Crystal & Symmetry & System & Method & Remark & Result & experimental value \\
\hline
orthorhombic CaAg2Al5 & Immm & - & r2SCAN & - & Re ε_r at 633 nm wavelength -0.26; ε_2 at 633 nm 33 & - \\
wurtzite ZnO & P63mc & Cl on O's site next to S on O's site & HSE06 & - & E_bind for Fermi level in the middle of the gap (energy cost of separating the pair) -0.04 eV; E_bind for Fermi level at the conduction band minimum (energy cost of separating the pair) -0.04 eV; E_bind for neutral defects (energy cost of separating the pair) -0.04 eV & - \\
tetragonal Tl2BeSiTe4 & I-42m & - & r2SCAN+rVV10 shifted to the HSE06 gap & - & calculated E_onset − E_g 0.49 eV; threshold energy for direct absorption of 10 per micrometer 2.03 eV; direct optical absorption coefficient α at λ = 589 nm 12 per μm; theoretical maximum power conversion efficiency of a 0.5 μm thick solar cell from direct absorption 16.7 % & - \\
ZnGeO3 ilmenite & - & - & HSE06 & - & calculated band gap 4.42 eV & - \\
GeSe glass (atomic ratio Ge:Se = 40:60) & - & - & r2SCAN+rVV10 & a learned potential made the glass & mass density 4.453 g cm⁻³; elastic modulus 22.164 GPa; average coordination number Z 2.757; average bond length 2.407 Å; E_form -0.180 eV per atom & - \\
rhombohedral Ca3(BO3)2 & R-3c & - & r2SCAN & - & shear elastic modulus 39 GPa; Young's modulus E 102 GPa & - \\
double perovskite NaLa2RuO6 & - & - & HSE06 & - & calculated E_g^dir 2.82 eV & - \\
δ-Al3Ni2 & - & +0.75% shear strain between [0001] and [11-20] & PBEsol & - & calculated band gap 0.00 eV & - \\
cubic TaFeRhGa & F-43m & - & r2SCAN & - & Ga 4s orbital occupancy per atom 1.1; occupied Ga 4s band center relative to the Fermi level -7.83 eV; Ga 4p orbital occupancy per atom 2.6; occupied Ga 4p band center relative to the Fermi level -3.85 eV & - \\
PdIn & C2/m & - & r2SCAN & - & E_form -0.57 eV per atom & PdIn (Pm-3m): formation enthalpy -122.8 kJ/mol, or -0.6364 eV/atom (powder, 320 K, liquid-tin solution calorimetry) \\
monoclinic TiRuPt & Cm & - & r2SCAN & - & partial DOS of Ti 3d states at E_F per eV and Ti atom 0.51; partial DOS of Ru 4d states at E_F per eV and Ru atom 0.73; partial DOS of Pt 5d states at E_F per eV and Pt atom 0.22 & - \\
tetragonal Mg3Ag4 & I4/mmm & (001) face, terminated by Ag over Mg & r2SCAN & - & surface energy per unit area 1.13 J/m^2 & - \\
Na2SrBr2Cl2 & C2/m & - & r2SCAN+rVV10 & - & CBM effective mass 0.39 m_0 & - \\
tetragonal VCoPdPt & I-4m2 & - & r2SCAN & - & CIELAB lightness 83; CIE 1976 a* coordinate 0.00; b* value 2; C* value in CIELAB color space 2 & - \\
monoclinic C12H8BrFO & Cc & - & r2SCAN+rVV10 shifted to the HSE06 gap & - & threshold energy for direct absorption of 1 per micrometer 4.36 eV; calculated E_onset − E_g 0.07 eV; threshold energy for direct absorption of 10 per micrometer 4.54 eV; direct optical absorption coefficient α at λ = 589 nm 0.00 per μm; theoretical maximum power conversion efficiency of a 0.5 μm thick solar cell from direct absorption 0.0 % & - \\
In-Sn-Zn-O glass (cation ratio In:Sn:Zn = 37:34:29) & - & - & r2SCAN+rVV10 & a learned potential made the glass; this method failed its lab check; its conductivities tend to be low & Allen–Feldman (AF) thermal conductivity at T = 300 K 0.793 W/m·K; D_th at 300 K 0.312 mm²/s & - \\
a-SiO2/Ca interface & - & - & r2SCAN with HSE06 band edges & a learned potential made the glass; doubtful & p-SBH 6.21 eV & - \\
monoclinic C8H8Br4 & P21/c & - & TPSSh & - & calculated min. direct gap 4.370 eV & - \\
Hf2TiS4 & C2/m & - & r2SCAN & - & largest sphere-integrated spin magnetisation 0.97 Bohr magnetons & - \\
weberite Na2NiCrF7 & - & - & r2SCAN+U & - & second-order elastic constant C11 129 GPa; second-order elastic constant C12 51.2 GPa; second-order elastic constant C13 32.8 GPa; second-order elastic constant C22 114 GPa; second-order elastic constant C23 46.9 GPa; second-order elastic constant C33 108 GPa & - \\
hexagonal ZrAuGa & P63/mmc & - & PET-OMAD-S (machine-learned potential) & - & E_form -0.64 eV per atom & - \\
orthorhombic MnTa3Se8 & Imm2 & - & r2SCAN+rVV10 & - & net spin moment 0.11 μB per atom & - \\
monoclinic Cu6Zn2Ga & C2/m & - & r2SCAN & - & plasma energy ħω_p 8.40 eV; Fermi velocity v_F (rms) 11.1 ×10⁵ m/s; product of electrical resistivity ρ and carrier mean free path λ 7.91 ×10⁻¹⁶ Ω m²; plasma frequency along the direction where it is lowest 8.00 eV; highest plasma frequency ω_p in any direction 8.92 eV; ρλ product along the best axis 7.16 ×10⁻¹⁶ Ω m² & - \\
tetragonal Cs2InF5 & P4/mmm & +0.75% biaxial strain in the (001) plane & PBEsol & - & calculated band gap 5.09 eV & - \\